Electron affinity
- neodymium: 0.097 eV
- hafnium: 0.18 eV
- manganese: no stable anion
- silicon: 1.39 eV